Computed values

| formula | symmetry | case | measured | theory | remark | result |
|---|---|---|---|---|---|---|
| AgNO3 | R3m | - | - | r2SCAN | - | computed band gap 2.08 eV |
| LaAuTe2 | Pnnm | - | - | PET-OMat-S (machine-learned potential) | - | average volume per atom 35.5 Å^3/atom |
| InSiO3 | P-31m | Cl_O | - | DD-RSH-CAM | - | (0/+1) level relative to the valence band maximum 4.51 eV; (0/+1) level's depth below the conduction band minimum 1.26 eV; (-1/0) level relative to the valence band maximum 5.09 eV; (-1/0) level's depth below the conduction band minimum 0.68 eV |
| Th2S5 | Pbcn | S vacancy, site 8d at 0.1 0.4 0.15 | - | DD-RSH-CAM | - | (0/+2) level relative to the valence band maximum 0.39 eV; (0/+2) level's depth below the conduction band minimum 2.41 eV; (-2/0) level relative to the valence band maximum 2.53 eV; (-2/0) level's depth below the conduction band minimum 0.28 eV |
| Pb2As3O6Cl | Pnma | - | - | r2SCAN shifted to the HSE06 gap + spin-orbit coupling | - | threshold energy for direct absorption of 1 per micrometer 4.30 eV; computed absorption onset relative to the band gap 0.05 eV; threshold energy for direct absorption of 10 per micrometer 4.72 eV; direct optical absorption coefficient α at λ = 589 nm 0.00 per μm; maximum theoretical PV efficiency for a 0.5-micrometer-thick absorber (direct absorption only) 0.0 % |
| Al4AsSb3 | Pmm2 | - | - | TASK | - | computed band gap 1.80 eV |
| Pt4In(100) surface | I4/m | film thickness 9.4 Å | - | HISS | - | work function Φ 5.04 eV |
| Ag2ZrS3 | C2/m | - | - | r2SCAN | - | electron effective mass along b 0.82 mₑ; effective mass mn* for electrons 2° away from the a axis 2.2 mₑ; me* (2° from c*) 5.5 mₑ |
| TiSi3C4 | Amm2 | +1% biaxial strain in the (001) plane | - | PBEsol+DMFT | - | max. long-lived d moment (PM state) 0.038 Bohr magnetons; maximum instantaneous local moment of a d shell 1.434 Bohr magnetons |
| CdCrF6 | R-3 | - | - | r2SCAN+U | - | net magnetization 0.25 μB per atom |
| WFe5Pt6 | Cmmm | - | - | r2SCAN | - | plasma energy 4.41 eV; rms Fermi velocity ⟨v_F²⟩^(1/2) 4.38 ×10⁵ m/s; electrical resistivity times electron MFP 12.1 ×10⁻¹⁶ Ω m²; min. plasma freq. 4.14 eV; maximum plasma energy ħω_p 4.85 eV; ρ × λ (best axis) 9.97 ×10⁻¹⁶ Ω m² |
| Sr2PtHfO6 | P21/c | - | - | r2SCAN shifted to the HSE06 gap | - | threshold energy for direct absorption of 1 per micrometer 3.78 eV; computed absorption onset relative to the band gap 0.25 eV; threshold energy for direct absorption of 10 per micrometer 4.41 eV; direct optical absorption coefficient α at λ = 589 nm 0.00 per μm; maximum theoretical PV efficiency for a 0.5-micrometer-thick absorber (direct absorption only) 0.4 % |
| Pd2Se3 | Cmcm | - | - | r2SCAN + spin-orbit coupling | - | r2SCAN-calculated gap including spin-orbit effects 0.31 eV |
| YSbI6 | C2 | - | - | r2SCAN+rVV10 | - | average Bader volume of Y 15.9 Å³; average Bader volume of Sb 22.8 Å³; average Bader volume of I 49.3 Å³ |
| L10 CoPt | P4/mmm | - | ordered moment 1.7 μB (for Co, on a powder) | PBEsol | - | DOS near EF (about ±0.2 eV) 1.103 states/eV per atom; mean Fermi speed 3.953 10⁵ m/s; spin polarization near EF -61.32 %; max. atomic spin moment ms 1.827 Bohr magnetons; orbital moment m_orb of the most strongly magnetic element 0.089 Bohr magnetons |
| Y3Ag4AlS8 | C2/m | - | - | r2SCAN+rVV10 | - | average volume per atom 20.6 Å^3/atom |
| ScCu6Si2 | P4/mmm | - | - | r2SCAN | - | stiffness matrix element C11 213 GPa; stiffness matrix element C12 62.3 GPa; stiffness matrix element C13 138 GPa; stiffness matrix element C33 182 GPa; stiffness matrix element C44 78.6 GPa; stiffness matrix element C66 42.0 GPa |
| Ag2SiSe3 | P21/c | - | - | r2SCAN + spin-orbit coupling | The undoped crystal's own electrons and holes change the coefficient by 10 μV/K or more up to 10¹⁸ per cm³ at 900 K, and the second set's often at heavier doping and lower temperature too. Those values hang on the gap, and on giving electrons and holes the same relaxation time. r2SCAN usually makes a gap too narrow. HSE06 gives these bands a gap of 1.68 eV | undoped Seebeck coefficient along the best-conducting direction at 900 K -555 μV/K; Seebeck coefficient S of the undoped material at 900 K along the axis of second-highest conductivity -519 μV/K; thermoelectric power of the undoped crystal along its least conducting principal axis at 900 K -582 μV/K |
| BaAl(BO3)F2 | P-62c | Ba vacancy, in the growth that favours it most | - | r2SCAN with HSE06 band edges | - | defect formation energy at mid-gap 0.51 eV |
| Ca2Mg3CdNiS7 | Pc | - | - | r2SCAN | - | ΔEf -1.47 eV/atom |
| MgTa2C | P-3m1 | - | - | r2SCAN | - | average volume per atom 15.7 Å^3/atom |
| Y5RuAu2 | Pbam | 99Ru Mössbauer spectrum | - | r2SCAN | - | Ru Mössbauer shift δ (w.r.t. Ru metal) 0.29 mm/s; eQV_zz(Ru) -1.11 mm/s; principal component of the electric field gradient at the ruthenium site -14.3 ×10²¹ V/m²; asymmetry parameter η of the Ru EFG tensor 0.87 |
| HfZr2TiS8 | Pm | nanosheet, layer count 1 | - | rVV10 | - | cleavage energy Ecl 0.38 J/m² |
| La4HfAs5 | I4 | - | - | r2SCAN+rVV10 | - | average partial charge on lanthanum by Bader partitioning 1.61 e; average partial charge on hafnium by Bader partitioning 1.84 e; average partial charge on arsenic by Bader partitioning -1.66 e |
| ScNi2In | Fm-3m | - | - | r2SCAN | - | temperature coefficient of resistance (TCR) at 300 K 0.35 % per K; resistivity ρ at T = 77 K 2.6 uOhm cm; lowest 8 nm nanowire resistivity among the three axes at 300 K 22 uOhm cm; current-weighted carrier mean free path ℓ (300 K) 6.9 nm; Drude scattering time τ at 300 K 12 fs; κe (Wiedemann–Franz, 300 K) 51 W/(m K) |
| Zr7In3 | C2/m | - | - | r2SCAN | - | reflectivity at 450 nm 51 %; reflectivity at 550 nm 56 %; reflectivity at 633 nm 56 %; reflectivity at 650 nm 56 % |
| Ba2LuTaO6 | Fm-3m | - | - | r2SCAN | - | centre of the most intense infrared absorption band 538 cm⁻¹; band strength A of the most intense IR absorption 4050 km/mol; total integrated IR intensity 11444 km/mol; ωLO,max 693 cm⁻¹ |
| Sr2Mg4Sn3Ge | P-4m2 | - | - | r2SCAN | - | n(Ge 4p) per atom summed over filled states 3.5; Ge 4p-band center vs. EF (occupied states) -2.30 eV |
| MgZr3PdPt2In2 | Amm2 | - | - | r2SCAN | - | size of the Pd NMR quadrupolar coupling CQ 104 MHz; highest NQR transition frequency for Pd 31.1 MHz; principal component of the electric field gradient at the indium site 6.79 ×10²¹ V/m²; asymmetry parameter η of the In EFG tensor 0.60; size of the In NMR quadrupolar coupling CQ 127 MHz; highest NQR transition frequency for In 20.5 MHz |
| cubic LiZnP(110)/tetragonal CuGaSe2(110) | - | - | - | r2SCAN+rVV10 | - | work of separation (WoS) 1.33 J/m²; d_min (film–substrate) 2.26 angstrom; interfacial dipole shift -0.898 eV |
| CaInSb | Cmcm | - | - | HSE06 | - | computed Eg^SOC 0.00 eV |
| montebrasite (LiAl(PO4)(OH)) | - | holes | - | r2SCAN + spin-orbit coupling | - | thermopower S with 1e+18 carriers/cm³ at 300 K 737 μV/K; thermopower S with 1e+19 carriers/cm³ at 300 K 539 μV/K; thermopower S with 1e+20 carriers/cm³ at 300 K 341 μV/K; thermopower S with 1e+21 carriers/cm³ at 300 K 149 μV/K |